DFT results

Compound & Space group & System & Method & Remark & Result & measured \\
\hline
MgMnCo2 & R-3m & on the lattice of MgMnRh2 & DFT-HSE06 & - & magnetization M 0.85 μ_B/atom & - \\
monoclinic CdMgCa₄P₂As₂ & Cm, No. 8 & +1% equibiaxial strain in (001), other strain components zero & DFT-HSE06 & - & avg. NN distance r_NN 2.742 angstrom; shortest P–X distance (X in the first shell) 2.548 angstrom; longest P–X distance (X = first-shell neighbor) 2.979 angstrom & - \\
orthorhombic Sc₂CaSe₃ & Immm, No. 71 & - & DFT-r2SCAN & - & ratio of absorption cross-section to particle volume for a small sphere suspended in water at wavelengths of 400 to 700 nm 14 μm²/μm³; ratio of absorption cross-section to particle volume for a small sphere suspended in water at wavelengths of 700 to 1350 nm 28 μm²/μm³ & - \\
HfSi2 & Cmcm & on the lattice of NbSi2 & PET-OMat-S (machine-learned potential) & - & frequency of the lowest Γ-point optical mode (negative values denote imaginary frequencies) 126.0 cm⁻¹ & - \\
tetragonal Sb₂O₂BrCl & P4mm, No. 99 & - & r2SCAN+rVV10 shifted to the HSE06 gap & - & refractive index perpendicular to the c axis at 589 nm 2.75; refractive index n_c at 589 nm 2.43 & - \\
tetragonal NiHfSr₂O₆ & P4/mmm, No. 123 & under biaxial strain of -0.75% in the (110) plane & PET-OMat-S (machine-learned potential) & - & E_strain 1.182 meV/atom; mean biaxial stress (tension positive) -1.953 GPa & - \\
triclinic Mo₃Cr₂LiO₁₂ & P1̄, No. 2 & - & DFT-HSE06 & - & maximum on-site magnetic moment 3.07 Bohr magnetons; magnetic polarization J 0.00 T; magnetic energy difference ΔE = E_other − E_FM (lowest-energy other order) -5 meV per magnetic atom & - \\
tetragonal MnIrMg₄ & I422, No. 97 & - & DFT-PBEsol & - & magnetization M 0.66 μ_B/atom & - \\
monoclinic ZrSc₂O₅ & Cc, No. 9 & - & DFT-r2SCAN & - & cell volume per atom 12.4 Å³ per atom & - \\
orthorhombic Al₃CuNi₂ & Cmmm, No. 65 & - & DFT-HSE06 & without LO-TO splitting & ω_max(Γ) 337 cm⁻¹ & - \\
orthorhombic Ga₃Ni₂La₅ & Cmcm, No. 63 & - & DFT-r2SCAN & - & mass density 6.81 g/cm^3 & - \\
half-Heusler TiNiSn & F-43m & - & DFT-PBEsol & - & cell volume per atom 16.8 Å³ per atom & volume 17.44 Å³/atom (diffraction) \\
Sc3Bi2 & P4/m & - & r2SCAN+rVV10 & - & ρλ product along the least favorable axis 61.9 ×10⁻¹⁶ Ω m²; charge-current spin polarization P_j 9 % & - \\
trigonal MoPaCeO₆ & P3̄1c, No. 163 & - & r2SCAN+U & - & formation energy -3.24 eV/atom & - \\
tetragonal Cd₂TeSe(1 1 2) slab & P4̄m2, No. 115 & - & r2SCAN+rVV10 & - & E_surf 0.40 J/m² & - \\
monoclinic MnSn₂B₂O₆ & C2/m, No. 12 & - & r2SCAN+SOC & - & magnetocrystalline anisotropy constant 0.071 MJ/m³; magnetocrystalline anisotropy (MCA) 0.064 meV per magnetic atom & - \\
orthorhombic GaCuSeS & I2₁2₁2₁, No. 24 & T = 300 K & DFT-r2SCAN & - & lattice thermal conductivity along the a axis within a single 100 nm grain 2.9 W/(m·K); lattice thermal conductivity along the b axis within a single 100 nm grain 3.2 W/(m·K); single-grain lattice thermal conductivity κ_l (c axis, 100 nm grain) 2.9 W/(m·K) & - \\
tetragonal Al₂CS & I4̄2d, No. 122 & self-localized electron & DFT-r2SCAN & no self-trapped carrier was found & energy gain of the trapped state over the delocalized state 0.00 eV & - \\
monoclinic BaLiB₃S₆ & Cc, No. 9 & - & DFT-r2SCAN & signs depend on the cell's orientation & EO coefficient r62 -1.89 pm/V; EO coefficient r21 -1.71 pm/V; EO coefficient r11 1.12 pm/V; EO coefficient r42 0.69 pm/V; EO coefficient r33 -0.67 pm/V; EO coefficient r23 0.62 pm/V & - \\
paramelaconite (Cu₄O₃) & - & - & MACE-MPA-0 (machine-learned potential) & - & cell volume per atom 12.3 Å³ per atom & volume 12.09 Å³/atom (diffraction) \\
UNI & - & isolated sheet & DFT-r2SCAN & doubtful & near-Fermi-level density of states (DOS, window half-width ≈ 0.2 eV) 0.574 states/eV per atom; spin polarisation of the electronic states near the Fermi level 100 % & - \\
rhombohedral HfIn₂MgO₆ & R3, No. 146 & - & DFT-r2SCAN & - & mean vibrational wavenumber of the Mg sublattice 306 cm⁻¹; mean vibrational wavenumber of the In sublattice 173 cm⁻¹; mean vibrational wavenumber of the Hf sublattice 157 cm⁻¹; mean vibrational wavenumber of the O sublattice 434 cm⁻¹ & - \\
rhombohedral Ni₄BiO₈ & R3̄, No. 148 & - & r2SCAN+U & - & B_0 124 GPa & - \\
ScAl3N4 & Cm & - & DFT-r2SCAN & - & Fröhlich coupling constant α for electrons 0.692; E_b (electron polaron) 72 meV; polaron-renormalized electron effective mass 0.38 m0; mean longitudinal optical phonon energy 104 meV & - \\